Calculated properties

[HSE03] L12 TiRh3, uniaxial [111] strain of +1.5%: volume = 13.9 Å³ per atom [expt.: unstrained TiRh3 (Pm-3m): volume = 13.96 Å³/atom (diffraction)]
[DFT-r2SCAN] GaAsS4 (I-4): volume = 24.1 Å³ per atom
[DFT-HSE06] Hg4SSeTe2 (R3m): volume = 31.4 Å³ per atom
[DFT-r2SCAN] IrSi64 (P-43m): volume = 19.9 Å³ per atom
[MACE-MPA-0 (machine-learned potential)] FeCo6Ga3 (P21/m), -1.5% uniaxial strain along [100]: volume = 11.7 Å³ per atom
[DFT-PBEsol] Fe3NiSi4 (R3): volume = 10.8 Å³ per atom
[DFT-PBEsol] CsAlSe2O8 (P-3m1), at 8 GPa: volume = 14.4 Å³ per atom
[r²SCAN+rVV10] BaSr2Zn2Si2 (R-3m): volume = 29.8 Å³ per atom
[PET-OMat-S (machine-learned potential)] CsOsBr6 (R-3m), at p = 1 GPa: volume = 35.6 Å³ per atom
[DFT-PBEsol] AlBP2 (P3m1): volume = 15.8 Å³ per atom
[DFT (LDA)] MgYNO (P4/mmm): volume = 12.1 Å³ per atom
[DFT-r2SCAN] Ti2Pd3Cu2 (C2/m): volume = 14.1 Å³ per atom
[DFT-r2SCAN] RbUO2(NO3)3 (R-3c): volume = 15.1 Å³ per atom
[DFT-r2SCAN] dinickel germanide (P4/nmm), (001) plane strained biaxially by -1%: volume = 12.0 Å³ per atom
[r²SCAN+rVV10] Y6CN2 (C2/m): volume = 21.6 Å³ per atom
[r²SCAN+rVV10] HgCdBr3 (C2/m): volume = 29.2 Å³ per atom
[DFT-r2SCAN] V5B6 (Cmmm), (001) plane strained biaxially by +1.2%: volume = 8.8 Å³ per atom
[DFT (LDA)] ZrGaSe (P4/nmm): volume = 18.3 Å³ per atom
[DFT-HSE06] CoRh2Au (I-4m2): volume = 14.7 Å³ per atom
[DFT-r2SCAN] La5AgTi2O7S5 (Pnma): volume = 17.9 Å³ per atom [expt.: volume = 17.91 Å³/atom (diffraction)]
[MACE-MPA-0+D3(BJ) (machine-learned potential)] magnesium metastannate (P21/m), (001) plane strained biaxially by +1.5%: volume = 14.0 Å³ per atom
[r²SCAN0] lead germanate (P3): volume = 17.1 Å³ per atom [expt.: volume = 16.76 Å³/atom (diffraction)]
[DFT-r2SCAN] Y2Ni4ZnGa3 (P-4m2): volume = 15.9 Å³ per atom
[r²SCANh] Co2FeGa (Fm-3m): volume = 11.4 Å³ per atom [expt.: volume = 11.80 Å³/atom (diffraction)]
[PET-OMat-S (machine-learned potential)] Ti2Mo2C3 (C2/m), (001) plane strained biaxially by +2.25%: volume = 11.8 Å³ per atom
[DFT-r2SCAN] WNi7 (P-6m2), uniaxial [1-100] strain of +3%: volume = 11.2 Å³ per atom
[DFT-r2SCAN] SrGdAl3O7 (Cmm2): volume = 13.1 Å³ per atom
[MACE-MPA-0 (machine-learned potential)] Sc3InN4 (Pm-3m), at p = 7.5 GPa: volume = 11.4 Å³ per atom
[MACE-MPA-0 (machine-learned potential)] Ba3FeNb2O9 (P-3m1): volume = 14.5 Å³ per atom
[r²SCAN+rVV10] beta-RbCrCl3 (C2/m) (remark: not the ground state): volume = 25.9 Å³ per atom
[DFT-r2SCAN] Zr2Fe8Si3Ge (Amm2) (remark: doubtful): volume = 13.6 Å³ per atom
[r²SCAN+rVV10] In2SnGeTe4 (P2/m): volume = 29.3 Å³ per atom